DFT results

Task: estimate the r²SCAN+D3(BJ) result for SiGeO4 in I41/a.
Answer: lowest q = 0 optical phonon frequency ν_opt (minus sign if imaginary) 87.35 cm^-1

Task: estimate the DFT-PBEsol result for Y3Zn4Al2 in C2/m.
Answer: mean atomic volume 19.8 Å³/atom

Q: What does DFT-r2SCAN give for Mg3Zn2In2 in C2/m?
A: The elastic constant C46 is -4.7 GPa.

Q: What does DFT-r2SCAN give for the (101) surface of GeS2 in I-42d (ending in half a plane of S over S and Ge)?
A: The filled surface-state level above Ev is 0.50 eV, the energy separation of unfilled surface states below the conduction-band bottom is 0.29 eV and the direction-averaged surface stress (tensile positive) is -0.5 N/m.

Q: What does DFT-r2SCAN give for the (10-10) CaPb2Te3 surface in P-3m1 (11.8 Å film)?
A: The E_vac − E_VBM is 5.07 eV.

Measurements on CeNi9Si4 (I4/mcm) find a volume of 12.59 Å³/atom (diffraction).
Q: What does DFT-r2SCAN give for CeNi9Si4 in I4/mcm?
A: The mean atomic volume is 12.2 Å³/atom.

Q: What does DFT-r2SCAN give for a neutral vacancy on the bromine sublattice (3-fold site) in KAuBr6 in P-1 (32-atom cell, from the pure elements)?
A: The formation energy E_f is 1.45 eV.

When Mg2Ge (Fm-3m) is measured, the C11 is 117.9 GPa (sound velocities), the C12 is 23 GPa (sound velocities) and the C44 is 46.5 GPa.
Q: What does DFT-r2SCAN give for antifluorite magnesium germanide in Fm-3m?
A: The elastic constant C11 is 124 GPa, the elastic constant C12 is 21.5 GPa and the elastic constant C44 is 48.5 GPa.

Task: estimate the PBEsol+DMFT result for Co2NiB in C2.
Answer: long-time d-shell moment in the paramagnet (maximum over sites) 0.675 μB and largest instantaneous d-electron local moment 1.556 μB

Q: What does MS-B86bl give for ZrAuPb in Pnma (on the lattice of ZrAuSn)?
A: The electronic DOS in a window of about ±0.4 eV centered on the Fermi energy is 0.394 states/eV per atom.

Task: estimate the r²SCAN+rVV10 result for Rb3Pr2PmS6 in C2/m.
Answer: electron band mass 0.56 m_0

Q: What does DFT-HSE06 give for substitutional arsenic on the sulfur site in strontium trisulfide in Aea2 (site 4a at 0 0 0.46)?
A: The (0/1-) thermodynamic transition level above the valence band edge is 0.94 eV and the (0/1-) thermodynamic transition level below the conduction band edge is 1.09 eV.